Measured properties

| formula | unit cell volume [Å³], experimental |
|---|---|
| Sm2Hf2O7 (Fd-3m, Z = 8, polycrystal, 295 K, synchrotron X-ray diffraction) | 1190 |
| CsMnPO3F3 (P21, Z = 4, 100 K, diffraction) | 565 |
| Ca3Ga2Ge3O12 (garnet, Ia-3d, 160 atoms per cell, X-ray diffraction) | 1840 |
| Y2Fe17 (Th2Zn17 type, R-3m, hexagonal axes, Z = 3, X-ray diffraction) | 776 |